DFT (r2SCAN) run on Au2 In1 Pt1 (P4/mmm, tetragonal) finished: incompressibility = 160 GPa
DFT (r2SCAN) run on Pr2Co2Al (C2/c) finished: incompressibility = 66 GPa
DFT (r2SCAN) run on Co4 Fe1 Ni4 (I4/mmm, tetragonal) finished: incompressibility = 216 GPa
r²SCAN+U run on Fe8 Ni1 O16 Zn3 (C2, monoclinic) finished: incompressibility = 184 GPa
DFT (r2SCAN) run on N4 Si2 Ta1 (R3m, rhombohedral) finished: incompressibility = 104 GPa
DFT (r2SCAN) run on Al4 Hf1 Ni15 (P4/mmm, tetragonal) finished: incompressibility = 201 GPa
DFT (r2SCAN) run on hexagonal iron germanide finished: incompressibility = 116 GPa [expt.: bulk modulus 135 GPa (hexagonal kagome parent cell, single crystal, high-pressure single-crystal XRD)]
hybrid DFT (HSE06) run on Ba1 Mg1 Pt4 (F-43m, cubic) finished: incompressibility = 134 GPa
DFT (r2SCAN) run on ErAg2In (Fm-3m) finished: incompressibility = 90 GPa
r²SCAN+rVV10 run on Cd1 Mg2 Se4 Zn1 (I-42m, tetragonal) finished: incompressibility = 55 GPa
DFT-PBEsol run on As2 Ca2 Ra1 (P-3m1, trigonal) finished: incompressibility = 38 GPa
r²SCAN+rVV10 run on Bi3 Ca2 (Immm, orthorhombic) finished: incompressibility = 43 GPa
r²SCAN+rVV10 run on MgGa2TeSe3 (P1) finished: incompressibility = 38 GPa
DFT (r2SCAN) run on thulium disilicate (Tm2Si2O7) (C2/m, monoclinic) finished: incompressibility = 160 GPa
r²SCAN+U run on Co1 Cu2 F6 (C2/m, monoclinic) finished: incompressibility = 67 GPa
r²SCAN+rVV10 run on Cr1 S1 Se1 (P3m1, trigonal), lattice fixed to that of VSeS finished: incompressibility = 45 GPa
DFT (r2SCAN) run on potassium perrhenate (KReO4) (I41/a, tetragonal) finished: incompressibility = 26 GPa [expt.: bulk modulus 18 GPa]
SevenNet-l3i5 (machine-learned potential) run on C6 Mo5 W1 (P-6m2, hexagonal) finished: incompressibility = 377 GPa
DFT (r2SCAN) run on Zn13Al3 (Amm2) finished: incompressibility = 83 GPa
DFT (r2SCAN) run on diyttrium carbide (Y2C) (Fd-3m, cubic) finished: incompressibility = 66 GPa
r²SCAN+rVV10 run on BaTa2Se2S2 (Pmm2) finished: incompressibility = 78 GPa
r²SCAN+rVV10 run on Ag1 Cs1 N2 O6 (C2/m, monoclinic) finished: incompressibility = 27 GPa
DFT (r2SCAN) run on Hf1 Pt6 Zn1 (P4/mmm, tetragonal) finished: incompressibility = 241 GPa
DFT (r2SCAN) run on As2 Mn1 Ru1 Sr1 (I-4m2, tetragonal) finished: incompressibility = 74 GPa